Experiment gives YSbPt (F-43m, 12 atoms per cell, polycrystal, powder X-ray diffraction at room temperature) a volume of the unit cell of 280 Å³.